Computed values

Crystal, Symmetry, Theory, Result, lab value
Sc2TeS, P63/mmc, r2SCAN, distance to the convex hull 0.0 meV atom⁻¹; cohesive energy per atom 5.08 eV/atom; total density of states (TDOS) at E_F 0.31 per eV per atom; γ_bare 2.92 mJ/(mol K²); density 4.93 g/cm^3; SOC-corrected formation energy -1.754 eV/atom, -
NiAs-type VTe, -, "harmonic phonons (r2SCAN, with PBEsol+U's Born charges)", "upper-to-lower edge frequency ratio of the lowest phonon band gap (r2SCAN, 1 if no gap) 1.05; vibrational zero-point energy at the r²SCAN level 28.0 meV atom⁻¹; r2SCAN vibrational entropy at 298 K 70.6 J/(mol K); molar heat capacity at constant volume at 298 K (harmonic, r²SCAN) 47.6 J/(mol K)", -
WNi2, P6/mmm, r2SCAN, 298.15 K entropy 91.65 J/(mol K), -
CoZr2S4, No. 8, PBEsol+DMFT, Sommerfeld coefficient 16.793 mJ/(mol K²), -
Ti2WAl, P4/mmm, r2SCAN, lowest optical-branch frequency at the BZ center (negative for an imaginary mode) 188.0 cm^-1; average linear thermal expansion coefficient at 300 K 6.794 ×10⁻⁶ K⁻¹; Grüneisen constant γ at 300 K 1.316; isobaric heat capacity at 300 K 92.60 J/(mol K); 298.15 K entropy 108.44 J/(mol K), -
Hf2Ru5ZnB2, P4/mbm, r2SCAN, distance to the convex hull 0.0 meV atom⁻¹; cohesive energy per atom 6.40 eV/atom; total density of states (TDOS) at E_F 0.69 per eV per atom; γ_bare 16.2 mJ/(mol K²); density 11.98 g/cm^3; SOC-corrected formation energy -0.601 eV/atom, -
tetragonal zircon VBiO4, No. 141, PBEsol, average linear thermal expansion coefficient at 300 K 6.911 ×10⁻⁶ K⁻¹; basal-plane linear expansion coefficient α_⊥ at 300 K 4.233 ×10⁻⁶ K⁻¹; linear thermal expansion coefficient parallel to the c axis at 300 K 12.27 ×10⁻⁶ K⁻¹; Grüneisen constant γ at 300 K 1.088; isobaric heat capacity at 300 K 117.18 J/(mol K); 298.15 K entropy 144.30 J/(mol K), "VBiO4 (monoclinic, C2/c): linear thermal expansion coefficient 4.664 10⁻⁶/K (ceramic, 298 to 508 K, dilatometry)"
NiRuHfSi2, No. 119, PBEsol+DMFT, Sommerfeld coefficient 5.610 mJ/(mol K²), -
In4PdZr3, No. 123, r2SCAN, distance to the convex hull 41 meV atom⁻¹; cohesive energy per atom 4.32 eV/atom; total density of states (TDOS) at E_F 0.45 per eV per atom; γ_bare 8.40 mJ/(mol K²); density 8.37 g/cm^3, -
Sc2NiPdGa4, Amm2, r2SCAN, distance to the convex hull 11 meV atom⁻¹; cohesive energy per atom 4.25 eV/atom; total density of states (TDOS) at E_F 0.39 per eV per atom; γ_bare 7.28 mJ/(mol K²); density 6.89 g/cm^3, -
Sn2RuMgO6, No. 12, PBEsol+DMFT, Sommerfeld coefficient 29.40 mJ/(mol K²), -
ordered Ga0.2Al0.8Sb, No. 44, first-order quasi-harmonic phonons in HSE06 (with r2SCAN's k-mesh correction), Reuss bulk modulus B_R at 300 K (HSE06) 54.7 GPa; HSE06 Grüneisen parameter γ at 300 K 0.52; HSE06 isobaric heat capacity at 300 K 45.8 J/(mol K); HSE06 thermal pressure coefficient at 300 K 0.68 MPa/K; HSE06 equilibrium volume at 300 K with phonon contributions 29.46 Å³ per atom; degree of cancellation of the positive part of the thermal expansion by negative-γ phonon modes at 300 K with the HSE06 hybrid functional 34 %, -
NiRhSc2, No. 123, PBEsol+DMFT, Sommerfeld coefficient 5.332 mJ/(mol K²), -
Bi2GaY5, No. 55, r2SCAN+rVV10, distance to the convex hull 44 meV atom⁻¹; cohesive energy per atom 4.52 eV/atom; total density of states (TDOS) at E_F 0.60 per eV per atom; γ_bare 11.28 mJ/(mol K²); density 6.81 g/cm^3; SOC-corrected formation energy -0.770 eV/atom, -
CaSr2O3, No. 164, r2SCAN, C_V at 50 K 21.0 J/(mol K); C_V at 100 K 66.0 J/(mol K); C_V at 200 K 115.2 J/(mol K); C_V at 298 K 132.0 J/(mol K); C_V at 600 K 144.6 J/(mol K); C_V at 1000 K 147.6 J/(mol K), -
Cu4Pt2Co, No. 71, PBEsol+DMFT, Sommerfeld coefficient 87.64 mJ/(mol K²), -